We ran HSE06 on CsAsS (C2/m) and found that its calculated minimum direct band gap is 1.22 eV and its calculated band gap including spin-orbit coupling is 1.16 eV.
When Nb6Mn3O11 (P-3m1) is calculated with GW (G0W0@r2SCAN), the calculated minimum direct band gap is 1.53 eV, the calculated band gap including spin-orbit coupling is 1.13 eV, the quasi-particle pole strength at the valence band top is 0.75 and the renormalisation factor Z at the conduction-band minimum is 0.75.
When ScNaTe2 (R-3m) is calculated with HSE06, the calculated minimum direct band gap is 2.15 eV and the calculated band gap including spin-orbit coupling is 1.08 eV. Experimentally, it has a band gap of 1.2 eV (powder, optical absorption).
We ran HSE06 on Li2S (P63/mmc) and found that its calculated minimum direct band gap is 4.68 eV.
When InYLi2S4 (P2/m) is calculated with HSE06, the calculated minimum direct band gap is 2.53 eV and the calculated band gap including spin-orbit coupling is 2.28 eV.
When Bi3Ca5H (P63/mcm) is calculated with HSE06, the calculated minimum direct band gap is 0.30 eV, the calculated band gap including spin-orbit coupling is 0.16 eV and the calculated direct band gap with SOC is 0.16 eV.
We ran HSE06 on Na2PbRu3O8 (R3m) and found that its calculated minimum direct band gap is 1.24 eV.
We ran HSE06 on AuRh(SO4)2 (C2/m) and found that its calculated minimum direct band gap is 2.62 eV, its calculated band gap including spin-orbit coupling is 2.35 eV and its calculated direct band gap with SOC is 2.38 eV.
We ran HSE06 on V4O9 (Cmmm) and found that its calculated minimum direct band gap is 1.87 eV.
When CuBiOS (C2221) is calculated with HSE06, the calculated minimum direct band gap is 2.01 eV, the calculated band gap including spin-orbit coupling is 1.57 eV and the calculated direct band gap with SOC is 1.73 eV. As measured, CuBiOS (P4/nmm) has a band gap of 1.07 eV (powder, infrared diffuse reflectance). As measured, CuBiOS (tetragonal ZrCuSiAs type, P4/nmm) has a band gap of 1.1 eV (powder, 300 K, UV-Vis diffuse reflectance).
When CaP2S6 (C2/c) is calculated with HSE06, the calculated minimum direct band gap is 3.11 eV and the calculated band gap including spin-orbit coupling is 3.11 eV.
When InYSe3 (Cmc21) is calculated with HSE06+D3, the calculated minimum direct band gap is 1.87 eV, the density ρ is 5.51 g/cm^3 and the ΔE vs. competing phases is 102 meV per atom.
When Mn2OF3 (C2/m) is calculated with HSE06, the calculated minimum direct band gap is 0.06 eV.
When V2TiO7 (Pa-3) is calculated with r2SCAN+U, the calculated minimum direct band gap is 2.51 eV.
We ran HSE06 on SnSiTe2 (Pm) and found that its calculated minimum direct band gap is 0.40 eV.
When NaK2BP2 (C2/m) is calculated with HSE06, the calculated minimum direct band gap is 2.60 eV.